DFT results

GGA-PBEsol gives SrHgO2 (space group R-3m) a wavenumber of the lowest-lying optical phonon at the Brillouin zone centre (negative if imaginary) of 91.72 cm^-1, a direction-averaged CLTE at 300 K of 7.966 ppm/°C, a CTE perpendicular to c at 300 K of 10.46 ppm/°C, a linear expansion coefficient α∥c at 300 K of 2.972 ppm/°C, a thermodynamic Grüneisen parameter γth at 300 K of 0.750 and a CP(T = 300 K) of 86.12 J/(mol K).

GGA-PBEsol gives SnGe (space group P-3m1) a wavenumber of the lowest-lying optical phonon at the Brillouin zone centre (negative if imaginary) of 26.84 cm^-1, a direction-averaged CLTE at 300 K of 3.990 ppm/°C, a thermodynamic Grüneisen parameter γth at 300 K of 0.420, a CP(T = 300 K) of 48.12 J/(mol K) and a standard entropy at 298.15 K of 80.64 J/(mol K).

GGA-PBEsol gives BeHfSi (space group P6_3/mmc) a wavenumber of the lowest-lying optical phonon at the Brillouin zone centre (negative if imaginary) of 134.1 cm^-1, a direction-averaged CLTE at 300 K of 6.864 ppm/°C, a CTE perpendicular to c at 300 K of 6.132 ppm/°C, a linear expansion coefficient α∥c at 300 K of 8.328 ppm/°C, a thermodynamic Grüneisen parameter γth at 300 K of 1.370 and a CP(T = 300 K) of 58.53 J/(mol K).

PET-OMAD-S (machine-learned potential) gives CdSnF6 (space group R-3) a wavenumber of the lowest-lying optical phonon at the Brillouin zone centre (negative if imaginary) of 93.16 cm^-1, a direction-averaged CLTE at 300 K of 43.38 ppm/°C, a thermodynamic Grüneisen parameter γth at 300 K of 0.664, a CP(T = 300 K) of 175.52 J/(mol K) and a standard entropy at 298.15 K of 229.28 J/(mol K).

PET-OMAD-S (machine-learned potential) gives hexagonal-diamond Ge (space group P63/mmc) (at 1.5 GPa) a wavenumber of the lowest-lying optical phonon at the Brillouin zone centre (negative if imaginary) of 56.88 cm^-1, a direction-averaged CLTE at 300 K of 4.737 ppm/°C, a CTE perpendicular to c at 300 K of 6.001 ppm/°C, a linear expansion coefficient α∥c at 300 K of 2.209 ppm/°C, a thermodynamic Grüneisen parameter γth at 300 K of 0.615 and a CP(T = 300 K) of 23.15 J/(mol K). As measured, Ge (Fd-3m) at ambient pressure has a linear thermal expansion coefficient of 5.7 10⁻⁶/K (300 K), a Grüneisen parameter of 0.72 (298 K) and a heat capacity of 5.58 cal/(mol K) (298.15 K). As measured, Ge (diamond, Fd-3m) at ambient pressure has a linear thermal expansion coefficient of 5.9 10⁻⁶/K and a linear thermal expansion coefficient of 5.75 10⁻⁶/K.

GGA-PBEsol predicts that Pd3Pb (space group Pm-3m) has a wavenumber of the lowest-lying optical phonon at the Brillouin zone centre (negative if imaginary) of 97.02 cm^-1, a direction-averaged CLTE at 300 K of 12.90 ppm/°C, a thermodynamic Grüneisen parameter γth at 300 K of 2.539, a CP(T = 300 K) of 100.28 J/(mol K) and a standard entropy at 298.15 K of 162.60 J/(mol K).

GGA-PBEsol predicts that gamma-TiCu (space group P4/nmm) has a wavenumber of the lowest-lying optical phonon at the Brillouin zone centre (negative if imaginary) of 182.4 cm^-1, a direction-averaged CLTE at 300 K of 10.08 ppm/°C, a thermodynamic Grüneisen parameter γth at 300 K of 1.562, a CP(T = 300 K) of 47.62 J/(mol K) and a standard entropy at 298.15 K of 59.40 J/(mol K).

PET-OMAD-S (machine-learned potential) gives NbP2 (space group C2/m) a wavenumber of the lowest-lying optical phonon at the Brillouin zone centre (negative if imaginary) of 158.1 cm^-1, a direction-averaged CLTE at 300 K of 5.184 ppm/°C, a thermodynamic Grüneisen parameter γth at 300 K of 0.970, a CP(T = 300 K) of 65.34 J/(mol K) and a standard entropy at 298.15 K of 66.63 J/(mol K).

PET-OMAD-S (machine-learned potential) gives zircon-type LuPO4 a wavenumber of the lowest-lying optical phonon at the Brillouin zone centre (negative if imaginary) of 95.55 cm^-1, a direction-averaged CLTE at 300 K of -1.224 ppm/°C, a CTE perpendicular to c at 300 K of -0.439 ppm/°C, a linear expansion coefficient α∥c at 300 K of -2.793 ppm/°C, a thermodynamic Grüneisen parameter γth at 300 K of -0.162 and a CP(T = 300 K) of 103.98 J/(mol K). Experimentally, it has a linear thermal expansion coefficient of 6.2 10⁻⁶/K (zircon, 293 to 1273 K, dilatometer), a linear thermal expansion coefficient of 6 10⁻⁶/K (in the basal plane, 298 to 1273 K, high-temperature powder XRD), a linear thermal expansion coefficient of 7.2 10⁻⁶/K (along c, 298 to 1273 K, high-temperature powder XRD) and a heat capacity of 99.72 J/(mol K) (298.15 K, fit to adiabatic and drop calorimetry).

GGA-PBEsol predicts that hexagonal close-packed Re has a wavenumber of the lowest-lying optical phonon at the Brillouin zone centre (negative if imaginary) of 85.56 cm^-1, a direction-averaged CLTE at 300 K of 5.505 ppm/°C, a CTE perpendicular to c at 300 K of 6.009 ppm/°C, a linear expansion coefficient α∥c at 300 K of 4.497 ppm/°C, a thermodynamic Grüneisen parameter γth at 300 K of 2.374 and a CP(T = 300 K) of 24.82 J/(mol K). As measured, it has a linear thermal expansion coefficient of 6.7 10⁻⁶/K (hcp, 293 K), a linear thermal expansion coefficient of 6.8 10⁻⁶/K (hcp (A3), in the basal plane, 293 to 1273 K), a linear thermal expansion coefficient of 6.25 10⁻⁶/K (along c, 293 to 1200 K), a Grüneisen parameter of 2.44 and a heat capacity of 25 J/(mol K) (hcp).

GGA-PBEsol predicts that geikielite (MgTiO3) has a wavenumber of the lowest-lying optical phonon at the Brillouin zone centre (negative if imaginary) of 223.6 cm^-1, a direction-averaged CLTE at 300 K of 8.062 ppm/°C, a thermodynamic Grüneisen parameter γth at 300 K of 1.390, a CP(T = 300 K) of 92.90 J/(mol K) and a standard entropy at 298.15 K of 75.10 J/(mol K). As measured, it has a linear thermal expansion coefficient of 9.2 10⁻⁶/K (313 to 673 K, commercial dielectric ceramic grade), a heat capacity of 91.9 J/(mol K) (298 K) and a standard entropy of 74.56 J/(mol K) (298.15 K, low-temperature calorimetry).

PET-OMAD-S (machine-learned potential) gives KZnP (space group P6_3/mmc) a wavenumber of the lowest-lying optical phonon at the Brillouin zone centre (negative if imaginary) of 56.83 cm^-1, a direction-averaged CLTE at 300 K of 18.12 ppm/°C, a CTE perpendicular to c at 300 K of 29.74 ppm/°C, a linear expansion coefficient α∥c at 300 K of -5.127 ppm/°C, a thermodynamic Grüneisen parameter γth at 300 K of 1.079 and a CP(T = 300 K) of 71.28 J/(mol K).

GGA-PBEsol gives C15 SrAl2 a wavenumber of the lowest-lying optical phonon at the Brillouin zone centre (negative if imaginary) of 131.3 cm^-1, a direction-averaged CLTE at 300 K of 17.59 ppm/°C, a thermodynamic Grüneisen parameter γth at 300 K of 1.579, a CP(T = 300 K) of 73.50 J/(mol K) and a standard entropy at 298.15 K of 98.31 J/(mol K).

GGA-PBEsol predicts that alpha-Ga2O3 (space group R-3c) has a wavenumber of the lowest-lying optical phonon at the Brillouin zone centre (negative if imaginary) of 150.9 cm^-1, a direction-averaged CLTE at 300 K of 6.998 ppm/°C, a thermodynamic Grüneisen parameter γth at 300 K of 1.424, a CP(T = 300 K) of 94.90 J/(mol K) and a standard entropy at 298.15 K of 84.20 J/(mol K). Experiment gives it a linear thermal expansion coefficient of 11 10⁻⁶/K (α (corundum), powder, along c). Experiment gives Ga2O3 (C2/m) a standard entropy of 20.23 cal/(mol K) (298 K). Experiment gives Ga2O3 (β, C2/m) a heat capacity of 22 cal/(mol K) (298 K).

PET-OMAD-S (machine-learned potential) gives MgCu2-type ScNi2 a wavenumber of the lowest-lying optical phonon at the Brillouin zone centre (negative if imaginary) of 110.3 cm^-1, a direction-averaged CLTE at 300 K of 12.39 ppm/°C, a thermodynamic Grüneisen parameter γth at 300 K of 1.857, a CP(T = 300 K) of 70.80 J/(mol K) and a standard entropy at 298.15 K of 88.95 J/(mol K).

GGA-PBEsol predicts that CuAu-ordered In0.5Ga0.5Sb has a wavenumber of the lowest-lying optical phonon at the Brillouin zone centre (negative if imaginary) of 42.12 cm^-1, a direction-averaged CLTE at 300 K of 5.898 ppm/°C, a thermodynamic Grüneisen parameter γth at 300 K of 0.652, a CP(T = 300 K) of 48.20 J/(mol K) and a standard entropy at 298.15 K of 83.74 J/(mol K).

PET-OMAD-S (machine-learned potential) gives defect chalcopyrite HgGa2Se4 (space group I-4) a wavenumber of the lowest-lying optical phonon at the Brillouin zone centre (negative if imaginary) of 48.28 cm^-1, a direction-averaged CLTE at 300 K of 9.912 ppm/°C, a thermodynamic Grüneisen parameter γth at 300 K of 0.667, a CP(T = 300 K) of 167.51 J/(mol K) and a standard entropy at 298.15 K of 280.70 J/(mol K).

PET-OMAD-S (machine-learned potential) gives Mg3Sb2 (space group P-3m1) a wavenumber of the lowest-lying optical phonon at the Brillouin zone centre (negative if imaginary) of 75.54 cm^-1, a direction-averaged CLTE at 300 K of 20.18 ppm/°C, a CTE perpendicular to c at 300 K of 15.64 ppm/°C, a linear expansion coefficient α∥c at 300 K of 29.26 ppm/°C, a thermodynamic Grüneisen parameter γth at 300 K of 1.752 and a CP(T = 300 K) of 122.20 J/(mol K). When it is measured, the linear thermal expansion coefficient is 22.3 10⁻⁶/K (polycrystal, 300 to 773 K, dilatometry), the linear thermal expansion coefficient is 18.8 10⁻⁶/K (trigonal, CaAl2Si2-type, in the basal plane, 299 to 770 K, multi-temperature synchrotron powder XRD), the linear thermal expansion coefficient is 24.2 10⁻⁶/K (trigonal, CaAl2Si2-type, along c, 299 to 770 K, multi-temperature synchrotron powder XRD) and the heat capacity is 124.6 J/(mol K) (298 K).

GGA-PBEsol predicts that D022 NbAl3 has a wavenumber of the lowest-lying optical phonon at the Brillouin zone centre (negative if imaginary) of 174.4 cm^-1, a direction-averaged CLTE at 300 K of 8.718 ppm/°C, a CTE perpendicular to c at 300 K of 8.162 ppm/°C, a linear expansion coefficient α∥c at 300 K of 9.830 ppm/°C, a thermodynamic Grüneisen parameter γth at 300 K of 1.509 and a CP(T = 300 K) of 88.48 J/(mol K).

PET-OMAD-S (machine-learned potential) gives Ti2TaC2N (space group P-3m1) a wavenumber of the lowest-lying optical phonon at the Brillouin zone centre (negative if imaginary) of 158.7 cm^-1, a direction-averaged CLTE at 300 K of 6.072 ppm/°C, a CTE perpendicular to c at 300 K of 7.309 ppm/°C, a linear expansion coefficient α∥c at 300 K of 3.598 ppm/°C, a thermodynamic Grüneisen parameter γth at 300 K of 1.644 and a CP(T = 300 K) of 108.30 J/(mol K).

GGA-PBEsol gives ordered Hg0.5Zn0.5Se0.5Te0.5 (space group R3m) a wavenumber of the lowest-lying optical phonon at the Brillouin zone centre (negative if imaginary) of 26.42 cm^-1, a direction-averaged CLTE at 300 K of 5.972 ppm/°C, a thermodynamic Grüneisen parameter γth at 300 K of 0.607, a CP(T = 300 K) of 48.62 J/(mol K) and a standard entropy at 298.15 K of 92.04 J/(mol K).

GGA-PBEsol predicts that BaMg2P2 (space group P-3m1) has a wavenumber of the lowest-lying optical phonon at the Brillouin zone centre (negative if imaginary) of 106.6 cm^-1, a direction-averaged CLTE at 300 K of 11.70 ppm/°C, a CTE perpendicular to c at 300 K of 10.66 ppm/°C, a linear expansion coefficient α∥c at 300 K of 13.79 ppm/°C, a thermodynamic Grüneisen parameter γth at 300 K of 1.247 and a CP(T = 300 K) of 115.50 J/(mol K).

PET-OMAD-S (machine-learned potential) predicts that wurtzite BP (at 4 GPa) has a wavenumber of the lowest-lying optical phonon at the Brillouin zone centre (negative if imaginary) of 186.7 cm^-1, a direction-averaged CLTE at 300 K of 1.788 ppm/°C, a CTE perpendicular to c at 300 K of 0.742 ppm/°C, a linear expansion coefficient α∥c at 300 K of 3.880 ppm/°C, a thermodynamic Grüneisen parameter γth at 300 K of 0.444 and a CP(T = 300 K) of 29.64 J/(mol K). Experimentally, BP (F-43m) at ambient pressure has a linear thermal expansion coefficient of 2.9 10⁻⁶/K (300 K) and a heat capacity of 29.6 J/(mol K) (300 K). Experimentally, BP (zincblende, F-43m) at ambient pressure has a linear thermal expansion coefficient of 3.65 10⁻⁶/K.

GGA-PBEsol gives GaAl3As4 (space group R3m) a wavenumber of the lowest-lying optical phonon at the Brillouin zone centre (negative if imaginary) of 54.02 cm^-1, a direction-averaged CLTE at 300 K of 4.635 ppm/°C, a thermodynamic Grüneisen parameter γth at 300 K of 0.612, a CP(T = 300 K) of 179.44 J/(mol K) and a standard entropy at 298.15 K of 230.32 J/(mol K).